Computed values

Calculations on Si2Se3 [P-31m, No. 162] (same cell size and shape as Si2Te3) with TM yield a reflectance at 589 nm of 32.77 %, a refractive index at 589 nm of 3.418, an extinction coefficient at 589 nm of 0.904, a refractive index at 193 nm of 1.562 and an extinction coefficient at 193 nm of 2.084. Calculations on a cadmium-on-sodium antisite (Cd_Na) in Na3Cd2AsO6 [C2/m, No. 12] (Wyckoff 2a (0, 0, 0), at the chemical potential limit that most favors the defect) with r2SCAN with HSE06 band edges (remark: further charges may be stable) yield a formation energy with Fermi level at valence band top (charge +1) of -2.06 eV. Calculations on Y3Rh8Bi [R3m, No. 160] with DFT (r2SCAN) yield a colour CIELAB (L*) of 83, a colour CIELAB (a*) of 1, a colour CIELAB (b*) of 6 and a colour CIELAB (C*) of 6. Calculations on RbCeMgBr6 [P-31c] with r2SCAN+U yield a quadrupole coupling size (Mg) of 0.644 MHz, a highest NQR line (Mg) of 0.193 MHz, a field gradient Vzz (Br) of -9.47 ×10²¹ V/m², a field gradient's asymmetry (Br) of 0.55, a quadrupole coupling size (Br) of 70.7 MHz and a highest NQR line (Br) of 37.1 MHz. With r2SCAN+rVV10 shifted to the HSE06 gap, we obtain for C5H10N3O4P [P-1, No. 2] a refractive index at long wavelengths of 1.67, an electronic permittivity of 2.80, a refractive index at 589 nm of 1.71, a birefringence at long wavelengths of 0.272, a birefringence at 589 nm of 0.300 and a Abbe number of 29. Calculations on Tl4SnTe3 [I4/mcm] (temperature: 600, bands: hse06, doping: 21) with Boltzmann transport at a constant relaxation time (r2SCAN's bands fitted to HSE06's, with spin-orbit coupling) yield a peak power factor with electrons at 600 K for 10 fs of 28.2 μW/(cm K²), a peak power factor with electrons at 600 K for 10 fs along the best axis of 34.3 μW/(cm K²), a ratio of the best axis's peak power factor with electrons at 600 K to the worst axis's at that doping of 1.9, a Seebeck coefficient with 10²¹ holes per cm³ at 600 K from the bands alone of 71 μV/K, a conductivity mass with 10²¹ holes per cm³ at 600 K of 0.54 mₑ and a complexity factor with 10²¹ holes per cm³ at 600 K of 3.4. Calculations on conduction electrons in Ba2ZnO3 [C2/c, No. 15] with HSE06 + spin-orbit coupling yield a highest power factor over relaxation time (900 K) of 24 ×10¹⁰ W/(m K² s). Measurements on PdTe (P63/mmc) find a volume of 21.17 Å³/atom (diffraction). Calculations on kotulskite (PdTe) [P63/mmc] with HISS yield a volume of 21.2 Å³ per atom. Calculations on a neutral niobium-on-ruthenium antisite (Nb_Ru) in NbRuPt2 [P4/mmm, No. 123] (32-atom cell, μi = μi(pure element)) with MACE-MPA-0 (machine-learned potential) yield a formation energy of -0.09 eV. With r2SCAN+SOC, we obtain for Ag6InSb [I4/mmm, No. 139] (remark: doubtful: it includes the strain energy of another functional's geometry) a formation energy of 0.04 eV per atom. With r2SCAN+rVV10, we obtain for AgNbS2 [R3m] a net magnetic moment of 0.00 μB per atom. Calculations on Li2SrPH [Cmcm, No. 63] with evGW0@r2SCAN yield a computed band gap of 2.72 eV. With DFT (r2SCAN), we obtain for PdTi5S10 [P-1, No. 2] a mean Bader basin volume (Pd) of 15.8 Å³, a mean Bader basin volume (Ti) of 8.8 Å³ and a mean Bader basin volume (S) of 24.1 Å³. With r2SCAN+rVV10, we obtain for Ag2PbHgBr6 [R3, No. 146] a mean Bader basin volume (Ag) of 20.0 Å³, a mean Bader basin volume (Pb) of 25.2 Å³, a mean Bader basin volume (Hg) of 21.6 Å³ and a mean Bader basin volume (Br) of 34.2 Å³. With r2SCAN+rVV10 shifted to the HSE06 gap, we obtain for La2SeS2 [Immm, No. 71] a refractive index at long wavelengths of 2.29, an electronic permittivity of 5.26, a refractive index at 589 nm of 2.44, a birefringence at long wavelengths of 0.100, a birefringence at 589 nm of 0.132 and a Abbe number of 11. With DFT (r2SCAN), we obtain for a neutral carbon-site vacancy (V_C) in Nb2CS MAX phase [P63/mmc, No. 194] (C-rich regime) a unrelaxed formation energy of 1.28 eV and a change of net moment of 0.0 μB.